Calculated properties

* monoclinic AgSiTe2 [Pc, #7]: r²SCAN+rVV10 theoretical minimum vertical gap between the valence and conduction bands 1.40 eV
* monoclinic Sc6TeSSe [Cm, #8]: GGA-PBEsol volume 20.6 Å³/atom
* Mg3BN3 [P63/mmc], -0.8% biaxial strain in the (10-10) plane: GGA-PBEsol lowest ω_opt(Γ) (< 0 if imaginary) 43.83 cm-1
* monoclinic BaP4O11 [P2_1/c, #14]: HSE theoretical minimum vertical gap between the valence and conduction bands 7.15 eV, theoretical band gap in the presence of spin-orbit coupling 7.15 eV
* triclinic C22H24O6S2 [P-1, #2]: r²SCAN+rVV10 shear modulus G 5.5 GPa, Young's modulus 14.5 GPa, Poisson coefficient 0.33, theoretical density 1.54 g/cm^3, K 13.8 GPa, universal elastic anisotropy (AU) 1.4
* Y4Ni3Pt [Pmm2]: r²SCAN CIE L* 80, a* -1, colour coordinate b* 3, metric chroma C*ab 3
* tetragonal CdGa2S4 [I-4, #82], on the lattice of CoGa2S4: MACE-MPA-0 (machine-learned potential) lowest ω_opt(Γ) (< 0 if imaginary) 86.59 cm-1
* orthorhombic HfMoAl [Amm2, #38]: r²SCAN DOS at the Fermi level (SOC included) 0.76 per eV per atom
* rhombohedral CsRuO3(ClO3) [R-3m, #166]: r²SCAN theoretical density 3.43 g/cm^3, E_hull (compound itself excluded from the hull) 175 meV per atom, atomization energy per atom 3.55 eV per atom, electronic density of states at the Fermi level N(EF) 0.40 per eV per atom
* trigonal GaGeSbSe [P3m1, #156]: r²SCAN+rVV10 and r²SCAN (remark: signs depend on the cell's orientation) piezoelectric tensor component e15 0.02 C/m2, piezoelectric tensor component e22 0.28 C/m2, piezoelectric tensor component e31 0.23 C/m2, piezoelectric tensor component e33 -0.16 C/m2
* triclinic Be2SiO4 [P-1, #2]: r²SCAN bulk elastic modulus 185 GPa [experimental value: Be2SiO4 (R-3): bulk modulus 212.8 GPa (isotropic average of measured elastic constants)]
* HfVO3 [R-3]: r²SCAN+U theoretical density 7.78 g/cm^3, E_hull (compound itself excluded from the hull) 61 meV per atom
* LaFeCuAl5 [Imm2]: r²SCAN E_form -0.37 eV per atom
* monoclinic CuZn4 [Cm, #8]: r²SCAN 400–700 nm absorption cross section per volume of a sphere in water in the small-particle limit 13 μm²/μm³, 700–1350 nm absorption cross section per volume of a sphere in water in the small-particle limit 3.2 μm²/μm³
* tetragonal Sr2ZnGa [P4/mmm, #123]: r²SCAN unsigned quadrupole coupling constant (QCC) of Zn 3.15 MHz, Zn NQR frequency ν_NQR (highest line) 0.944 MHz, Vzz at the Ga nucleus -3.80 ×10²¹ V/m², asymmetry parameter η of the Ga EFG tensor 0.00, unsigned quadrupole coupling constant (QCC) of Ga 15.7 MHz, Ga NQR frequency ν_NQR (highest line) 7.86 MHz
* In0.1875Ga0.8125P/Al0.9375Ga0.0625As0.3125P0.6875 on In0.1875Ga0.8125P(001): HSE06 with spin–orbit coupling electron barrier from In0.1875Ga0.8125P into Al0.9375Ga0.0625As0.3125P0.6875 -0.466 eV, hole barrier from In0.1875Ga0.8125P into Al0.9375Ga0.0625As0.3125P0.6875 0.361 eV, theoretical energy gap of In0.1875Ga0.8125P 2.201 eV, theoretical energy gap of Al0.9375Ga0.0625As0.3125P0.6875 2.097 eV
* orthorhombic BaPd5Sb2 [Immm, #71]: r²SCAN DOS at the Fermi level (SOC included) 0.48 per eV per atom
* monoclinic TaSe3 [P2_1/m, #11]: HSE06 with spin–orbit coupling undoped electrical conductivity over relaxation time along the third principal axis at 300 K 1.1 ×10¹⁸ per Ω m s, undoped electrical conductivity over relaxation time along the third principal axis at 600 K 3.1 ×10¹⁸ per Ω m s, undoped electrical conductivity over relaxation time along the third principal axis at 900 K 5.0 ×10¹⁸ per Ω m s
* monoclinic Br [C2/m, #12]: r²SCAN+D3(BJ) (remark: doubtful) hole effective mass (harmonic mean over directions) 0.551 m_e
* triclinic C26H22N4O2 [P-1, #2]: r²SCAN+rVV10 number of electrons in occupied 2p states per N atom 3.4, normalized first moment of the occupied N 2p projected density of states about the VBM -4.27 eV
* hexagonal HfNbCAl [P6_3mc, #186]: GGA-PBEsol volume 15.2 Å³/atom
* orthorhombic BaNiAs2 [Cmcm, #63]: r²SCAN imaginary dielectric function ε2 (interband only) at 3 eV 8.6, imaginary dielectric function ε2 (interband only) at 5 eV 7.1
* Cu2Ga2Se3S [C2]: strained cells' levels (r²SCAN, without spin-orbit coupling) electron deformation potential 6.8 eV
* orthorhombic V3CS [Cmcm, #63]: r²SCAN theoretical density 5.82 g/cm^3, E_hull (compound itself excluded from the hull) 175 meV per atom, atomization energy per atom 5.59 eV per atom, electronic density of states at the Fermi level N(EF) 0.80 per eV per atom